G0W0@HSE06 run on Mn2TiRuO6 in P1, start: HSE06 finished: HSE06+G0W0 band gap = 1.47 eV, smallest same-spin direct gap from G0W0 on top of HSE06 = 1.60 eV, CBM spin splitting ΔE_CBM (G₀W₀/HSE06) = 1.44 eV, energy separation between spin-up and spin-down valence band maxima from one-shot GW on HSE06 = 1.01 eV
r²SCAN run on Sc2Ru6C in Fm-3m finished: total solar absorptance of a smooth, flat surface = 35 %, LSPR quality factor −ε′/ε″ (λ = 633 nm) = 0.00, reflectivity at 633 nm = 58 %, T_vis (daylight, 10 nm thick film) = 19 %, reflectance contrast between polarisations at 633 nm = 0 points, mean interband contribution to Im ε between 800 and 2500 nm = 57.9
PBE run on HfZr3O8 in Pmmm, P = 6 GPa (remark: doubtful) finished: hole effective mass (harmonic mean over directions) = 0.707 m_0
r²SCAN run on Sr2FeSb4 in C2 finished: volumetric mass density = 5.58 g/cm^3, E_hull (compound itself excluded from the hull) = 110 meV atom⁻¹, cohesive energy = 3.22 eV per atom, density of states at the Fermi energy = 0.46 per eV per atom
vdW-DF3-opt2 run on PdSeS in P21 finished: volumetric mass density = 5.90 g/cm^3, E_hull (compound itself excluded from the hull) = 39 meV atom⁻¹
HSE03 run on NaCu3S2 in C2/m finished: computed lowest direct bandgap = 1.270 eV
r²SCAN fit to orders run on MnCN2 in R-3m, transition: Néel finished: Weiss constant from a fit to ordered spin states = -378 K, magnon band width W_mag (fit to spin configurations) = 27 meV, spin-wave velocity (total-energy mapping) = 19.4 km/s
r²SCAN run on U5N4S in R-3m (remark: the magnetic order is undecided) finished: largest local moment = 1.74 Bohr magnetons, magnetisation μ_0M = 0.18 T, modulus of the electron spin polarization P(E_F) = 4 %, ferromagnetic stabilization energy relative to the lowest competing magnetic order = -21 meV per magnetic atom
PBE+D3(BJ) run on Bi2SO5 in Aem2, Sn substituting for Bi (8-fold site), 1 in 8 finished: cell parameter a = 11.31 Å, cell parameter along the b axis = 16.27 Å, cell length c = 5.488 Å, average bond length at the dopant site (8 nearest neighbors) = 2.564 Å, volumetric strain based on volume per atom = 0.185 %
r²SCAN+D3(BJ) run on In2TeSe in R3m, two-dimensional crystal, 2 monolayers finished: cleaving energy = 0.26 J/m^2
r²SCAN run on KPt2As2 in P4/nmm finished: volumetric mass density = 9.51 g/cm^3, cohesive energy = 4.05 eV per atom, density of states at the Fermi energy = 0.39 per eV per atom
PBE+U run on MnV2O6 in C2/m finished: volumetric mass density = 3.28 g/cm^3
PBE run on Pb2SSe in P4/mmm finished: ΔH_f = -0.55 eV per atom
MACE-MPA-0+D3(BJ) (machine-learned potential) run on PtO2, two-dimensional crystal, bilayer, one layer rotated by 180°, O over deeper-lying O finished: binding energy per unit area between the two layers = 0.608 J/m^2
GW (G0W0@PBE) run on Al2PAs in P3m1 finished: computed lowest direct bandgap = 2.672 eV
HSE06 run on SbAs3S6 in P-1 finished: computed energy gap = 2.57 eV
r²SCAN run on Ti2NbAl(114) surface in I4/mmm finished: specific surface energy = 2.06 J/m^2
r²SCAN+D4 run on HS2O3Cl3 in P-1 finished: computed energy gap = 2.45 eV
r²SCAN+rVV10 run on orthorhombic CuS in Cmcm finished: volumetric mass density = 4.81 g/cm^3, E_hull (compound itself excluded from the hull) = 7 meV atom⁻¹, cohesive energy = 3.89 eV per atom, density of states at the Fermi energy = 0.28 per eV per atom [experiment: CuS (P63/mmc): cohesive energy 668 kJ/mol (heats of formation); CuS (covellite, P63/mmc): density 4.68 g/cm³ (specific gravity)]
r²SCAN+rVV10 run on MgGaSe2Br in I-42d finished: magnetic moment = 0.00 μB per atom
SevenNet-l3i5+D3(BJ) (machine-learned potential) run on zinc-blende BP in F-43m, +2% uniaxial strain along [111], other dimensions held finished: strain energy E_s = 3.355 meV atom⁻¹, uniaxial stress (tension positive) = 4.649 GPa
r²SCAN+rVV10 run on LiBO2 in P21/c, ISPIN = 1 finished: cell volume per atom = 9.1 Å^3/atom [experiment: LiBO2 (P21/c): volume 9.26 Å³/atom (diffraction)]
optB88-vdW run on CaMg2Sb2 in P-3m1, under biaxial strain of +1% in the (0001) plane, other dimensions fixed finished: computed lowest direct bandgap = 1.313 eV
PBE run on C in Fd-3m, -0.8% uniaxial strain along [001] finished: electron effective mass = 0.40 m_0 [experiment: unstrained C (diamond, Fd-3m): electron mass 0.386 m_e (single crystal, conductivity, time-resolved cyclotron resonance)]
PBE run on LaCuZnP2 in P21/m finished: magnetic moment = 0.00 μB per atom
r²SCAN+U run on rhombohedral CdUO4 finished: ΔH_f = -2.60 eV per atom
WC run on WTiC2 in P-6m2, cell parameters taken from WMoC2 finished: N(E) within ~0.2 eV of E_F = 0.684 states/eV per atom, mean magnitude of the group velocity on the Fermi surface = 2.751 10⁵ m/s
r²SCAN+rVV10 run on 3R-MoTe2, two-dimensional crystal, 3 monolayers finished: cleaving energy = 0.36 J/m^2
HSE06 run on Na4HgP2 in R-3m finished: computed energy gap = 1.60 eV
TPSS run on Ta4NbWCN5 in Pm finished: N(E) within ~0.4 eV of E_F = 0.144 states/eV per atom
r²SCAN+rVV10 run on Tl2PrAg3Te4 in Pnma finished: cell volume per atom = 29.3 Å^3/atom
PBEsol run on InGaN2 in P3m1 finished: computed energy gap = 0.31 eV [experiment: In0.5Ga0.5N (alloy, wurtzite, P63mc): band gap 1.75 eV (film, 295 K, optical absorption)]